First-principles data

Calculations on CdZn3S2Se2 (space group Amm2) with r²SCAN yield an ε_s of 9.
Calculations on AgGaSiS4 (space group I-4, #82) with r²SCAN yield an ε_s of 8.
With PBEsol+U, we obtain for AuScO2 (space group R-3m, #166) an ε_s of 15.
Calculations on SnS2 (space group Fd-3m, #227) with r²SCAN yield an ε_s of 13. Measurements on SnS2 (P-3m1) find a static permittivity of 17.8 (in the basal plane).
Calculations on Dy2SiO4Se (space group Pbcm, #57) with r²SCAN yield an ε_s of 19.
With r2SCAN+U and PBEsol+U, we obtain for BiNiRhO6 (space group P4_2nm, #102) an ε_s of 33.
With GGA-PBEsol, we obtain for In2O3 (space group Pbcn, #60) (ε_[010] = +0.75%, uniaxial) (remark: doubtful) an ε_s of 15.
Calculations on KH3PO3F (space group P2_1/c, #14) with r²SCAN yield an ε_s of 5.
With r²SCAN, we obtain for thoreaulite (SnTa2O6) an ε_s of 59.
Calculations on MnAlSi (space group Pnma) with r²SCAN yield an ε_s of 44.
With GGA-PBEsol, we obtain for LaLuO3 (space group Pnma) (+2% uniaxial strain along [100]) an ε_s of 36. In the lab, unstrained LaLuO3 (perovskite, Pnma) shows a static permittivity of 22 (single crystal).
Calculations on YAgSSe (space group Cmm2, #35) (ε_[010] = +1.5%, uniaxial) with GGA-PBEsol (remark: doubtful) yield an ε_s of 19.
Calculations on Ag2CdGeS4 (space group I-42m, #121) with r²SCAN yield an ε_s of 10.
Calculations on ordered BeMgSe0.5Te1.5 (space group P-4m2, #115) with GGA-PBEsol yield an ε_s of 9.
With r²SCAN, we obtain for ScIn2AlO6 (space group R3) an ε_s of 14.
Calculations on Ba2ScLiO4 (space group P4/mmm, #123) with r2SCAN+D3(BJ)-ATM yield an ε_s of 21.
Calculations on Bi2O2(SO3) (space group P1, #1) with r²SCAN yield an ε_s of 34.
With GGA-PBEsol, we obtain for MgCa2F6 (space group P-31m, #162) (ε_[0001] = -3%, uniaxial) an ε_s of 7.
With GGA-PBEsol, we obtain for ordered Ba0.2Ca0.8Te (space group C2/m, #12) (-3% (001) biaxial strain) an ε_s of 13.
Calculations on ordered RbGaBr2.5Cl0.5 (space group P1, #1) with r²SCAN yield an ε_s of 6.
With GGA-PBEsol, we obtain for Al6As5N (space group P31m) (remark: doubtful) an ε_s of 13.
With r2SCAN+D3(BJ), we obtain for RbAgSi2 (space group P4/mmm, #123) (remark: doubtful) an ε_s of 6.
With r²SCAN, we obtain for Sc2P3N7 (space group P-42_1m, #113) an ε_s of 14.
With GGA-PBEsol, we obtain for Ba2PdSe (space group R-3m, #166) (remark: doubtful) an ε_s of 19.